First-principles data

Q: What does DFT (r2SCAN) give for orthorhombic Ag$_{2}$BiF$_{6}$ (Pmn2$_{1}$)?
A: The volume is 15 Å³ per atom.

Task: estimate the DFT-PBEsol result for Li4Sr4Bi3Sb (I4mm) (+0.75% uniaxial strain along [100]).
Answer: volume 28 Å³ per atom

Q: What does BLYP give for scheelite-type CaMoO$_{4}$?
A: The volume is 14 Å³ per atom.
In experiments on it, the volume is 12.98 Å³/atom (diffraction).

Task: estimate the hybrid DFT (HSE06) result for hexagonal YHfNi$_{4}$Ga$_{2}$ (P-6m2).
Answer: volume 15 Å³ per atom

Q: What does DFT-PBEsol give for BaYAgSSe2 (Cmcm)?
A: The volume is 25 Å³ per atom.

Task: estimate the DFT (r2SCAN) result for orthorhombic Sc$_{2}$Fe$_{3}$Si (Amm2).
Answer: volume 15 Å³ per atom

Q: What does DFT (LDA) give for L12 NbZn$_{3}$?
A: The volume is 14 Å³ per atom.
Experimentally, NbZn3 (Pm-3m) has a volume of 15.22 Å³/atom (diffraction).

Task: estimate the r2SCAN+SOC result for LaYPtCu (Amm2).
Answer: volume 23 Å³ per atom

Task: estimate the DFT (r2SCAN) result for tetragonal HfMnRu$_{2}$ (P4/mmm).
Answer: volume 15 Å³ per atom

Task: estimate the optB88-vdW result for Pd3Au (I4/mmm).
Answer: volume 16 Å³ per atom

Q: What does r2SCAN+SOC give for orthorhombic WRh (Pmma) (+2.4% (010) biaxial strain)?
A: The volume is 15 Å³ per atom.

Q: What does DFT (r2SCAN) give for Fr4NaAg3S4 (C2/m) (at 1 GPa)?
A: The volume is 34 Å³ per atom.

Task: estimate the DFT (r2SCAN) result for tetragonal Hf$_{4}$GaP (P4/mcc).
Answer: volume 19 Å³ per atom

Q: What does r2SCAN+D4 give for rhombohedral Bi$_{2}$Te$_{3}$?
A: The volume is 35 Å³ per atom.
Experimentally, Bi2Te3 (R-3m) has a volume of 33.95 Å³/atom (diffraction).

Q: What does DFT-PBEsol give for rhombohedral BAlNAs (R3m)?
A: The volume is 12 Å³ per atom.

Q: What does DFT-PBEsol give for triclinic Au$_{2}$HPS$_{4}$ (P1)?
A: The volume is 22 Å³ per atom.

Task: estimate the PET-OMat-S (machine-learned potential) result for rhombohedral MgHg$_{2}$Zn$_{2}$Se$_{5}$ (R3m).
Answer: volume 27 Å³ per atom

Q: What does DFT-PBEsol give for orthorhombic WHf$_{3}$O$_{8}$ (Immm)?
A: The volume is 12 Å³ per atom.

Q: What does DFT (r2SCAN) give for monoclinic PbNb$_{5}$Se$_{8}$ (C2/m)?
A: The volume is 21 Å³ per atom.

Q: What does r2SCAN+rVV10 give for rhombohedral InGa$_{5}$BAs$_{7}$ (R3m) (+1.5% [0001] uniaxial strain)?
A: The volume is 22 Å³ per atom.

Task: estimate the DFT (r2SCAN) result for tetragonal BiFe$_{2}$AlO$_{6}$ (P4/mmm).
Answer: volume 11 Å³ per atom

Q: What does r2SCAN+rVV10 give for rhombohedral Tl$_{3}$Ce$_{3}$PaS$_{8}$ (R-3m)?
A: The volume is 30 Å³ per atom.

Task: estimate the DFT-PBEsol result for V2Sn (I4/mmm).
Answer: volume 15 Å³ per atom

Task: estimate the DFT (r2SCAN) result for monoclinic Cs$_{2}$MgGeO$_{4}$ (Pc).
Answer: volume 18 Å³ per atom

Q: What does DFT (r2SCAN) give for rhombohedral SrNi$_{2}$Rh (R-3m)?
A: The volume is 19 Å³ per atom.

Task: estimate the GFN1-xTB (tight binding) result for rhombohedral Ga$_{7}$P$_{6}$Sb (R3m).
Answer: volume 23 Å³ per atom

Task: estimate the DFT (r2SCAN) result for hexagonal BaSe (P6$_{3}$/mmc).
Answer: volume 45 Å³ per atom
As measured, BaSe (Fm-3m) has a volume of 35.94 Å³/atom (diffraction).

Task: estimate the DFT (r2SCAN) result for orthorhombic Rb$_{3}$AgF$_{4}$ (Pmn2$_{1}$).
Answer: volume 21 Å³ per atom

Q: What does DFT (r2SCAN) give for monoclinic CsY$_{2}$InSe$_{4}$ (Pm)?
A: The volume is 32 Å³ per atom.

Task: estimate the DFT (r2SCAN) result for rhombohedral Au (R-3m).
Answer: volume 18 Å³ per atom
When Au (Fm-3m) is measured, the volume is 16.96 Å³/atom (diffraction).

Q: What does DFT (r2SCAN) give for tetragonal Cu$_{15}$InAl$_{4}$ (P4/mmm)?
A: The volume is 12 Å³ per atom.

Q: What does PET-OMAD-S (machine-learned potential) give for MgGeO3 (Pbca)?
A: The volume is 11 Å³ per atom.
In experiments on MgGeO3 (C2/c), the volume is 10.88 Å³/atom (293 K, diffraction).